DFT results

[r²SCAN] Zr2Nb (Cmcm): volume = 21.5 Å³/atom
[r2SCAN+D3(BJ)] C2H4N2O2 (P21/c), at 6 GPa (remark: doubtful): hole mass (harmonic mean over directions) = 2.412 m_e
[r²SCAN] cubic ZrPtAuZn intermetallic (F-43m, No. 216): permittivity at 633 nm (ε1) = -1.6, permittivity at 633 nm (ε2) = 7.8
[r2SCAN shifted to the HSE06 gap] monoclinic O4PbRbSb (P21/m, No. 11): refractive index at long wavelengths = 1.81, electronic permittivity = 3.28, refractive index at 589 nm = 1.86, birefringence at long wavelengths = 0.046, birefringence at 589 nm = 0.052, Abbe number = 22
[r²SCAN] tetragonal Ge2LaRuSi (I4mm, No. 107): interband ε2 (3 eV) = 15, interband ε2 (5 eV) = 9.9
[r²SCAN] HfTi5Ga6 (Immm): mean interband ε2 from 800 to 2500 nm = 20
[r2SCAN+U shifted to the HSE06 gap] monoclinic CrNaO6Si2 (C2/c, No. 15): refractive index at 589 nm (at 10° from c) = 1.73, refractive index at 589 nm (along b) = 1.74, refractive index at 589 nm (at 28° from a) = 1.75; vs lab value: refractive index 1.74 (ureyite, at 589 nm, least principal value)
[r²SCAN] tetragonal HfCoNiIn intermetallic (I-4m2, No. 119): density of states within about 0.4 eV of the Fermi level = 0.291 states/eV per atom, spin polarisation near the Fermi level = 25.32 %, largest spin moment on one atom = 1.569 μB
[r²SCAN] monoclinic Ba2F6OSn (Cc, No. 9) (remark: signs depend on the cell's orientation): piezoelectric strain coefficient (d11) = 0.4 pC/N, piezoelectric strain coefficient (d12) = 2.5 pC/N, piezoelectric strain coefficient (d13) = -2.3 pC/N, piezoelectric strain coefficient (d15) = -4.9 pC/N, piezoelectric strain coefficient (d24) = -5.4 pC/N, piezoelectric strain coefficient (d26) = 3.8 pC/N
[r²SCAN] V5SiB2 (I4/mcm), (001) surface, ending in half a plane of Si over 2 V: tensile surface stress averaged over directions = 2.5 N/m
[HSE] β′-molybdenum trioxide: calculated least direct gap = 2.83 eV, calculated band gap with spin-orbit coupling = 2.82 eV; vs lab value: MoO3 (orthorhombic alpha-MoO3, Pnma): smallest direct gap 3.2 eV (nanostructure, diffuse reflectance spectroscopy), band gap 3.2 eV
[r2SCAN+D3(BJ)] downeyite (selenium dioxide), (001) plane strained biaxially by -2%: lowest optical phonon at the zone centre (negative if imaginary) = 47.21 cm⁻¹
[r2SCAN+SOC] BaPd(PO4)2 (C2/m) (remark: The undoped crystal's own electrons and holes change the coefficient by 10 μV/K or more up to 10¹⁸ per cm³ at 900 K, and the second set's often at heavier doping and lower temperature too. Those values hang on the gap, and on giving electrons and holes the same relaxation time. r2SCAN usually makes a gap too narrow. HSE06 gives these bands a gap of 2.62 eV): undoped Seebeck coefficient with scattering by density of states (600 K) = -163 μV/K, undoped Seebeck coefficient with scattering by density of states (900 K) = -41 μV/K
[r2SCAN+rVV10] cubic P2Pb3S8 (P213, No. 198): energy of formation = -0.54 eV/atom
[r²SCAN] tetragonal SrNiAuGa2 intermetallic (P4/nmm, No. 129): width of hyperbolic range = 0.00 eV, mean interband ε2 from 800 to 2500 nm = 38
[GGA-PBEsol] tetragonal Fe2Ni9Pb intermetallic (P4/mmm, No. 123): volume = 11.5 Å³/atom
[r²SCAN] rutile-type ZrO2 (P42/mnm): calculated Kane energy of the transition across the least direct gap = 0.00 eV
[HSE06+SOC] orthorhombic BiCuF2S (Cmcm, No. 63), positive charge carriers (holes): Seebeck coefficient at 600 K (doping 1e+18 per cm³) = 624 μV/K, Seebeck coefficient at 600 K (doping 1e+19 per cm³) = 428 μV/K, Seebeck coefficient at 600 K (doping 1e+20 per cm³) = 249 μV/K, Seebeck coefficient at 600 K (doping 1e+21 per cm³) = 141 μV/K
[r2SCAN+U] rhombohedral cesium calcium plutonium oxide Cs4CaPu3O12 (R-3, No. 148): magnetisation = 0.20 T
[PBEsol0+SOC] rhombohedral AsO3Sc (R3m, No. 160): bulk modulus = 98 GPa
[r2SCAN+rVV10 with HSE06 band edges] single-layer WSe2/Ag(100) (remark: this method failed a lab check: a barrier's change between two contacts, against spectra): electron barrier = 0.589 eV, hole barrier = 1.16 eV
[r²SCAN] monoclinic samarium platinum antimonide Sm3Pt7Sb4 (C2/m, No. 12): mean Bader basin volume (Sm) = 17.7 Å³, mean Bader basin volume (Pt) = 21.8 Å³, mean Bader basin volume (Sb) = 20.7 Å³
[r²SCAN] cubic MgZrCoRh intermetallic (F-43m, No. 216): nearest neighbours (Mg–Co) = 2.73 Å, nearest neighbours (Mg–Rh) = 2.73 Å, nearest neighbours (Zr–Co) = 2.73 Å
[r²SCAN] cubic ScCuAuIn intermetallic (F-43m, No. 216): interband ε2 (3 eV) = 11, interband ε2 (5 eV) = 9.3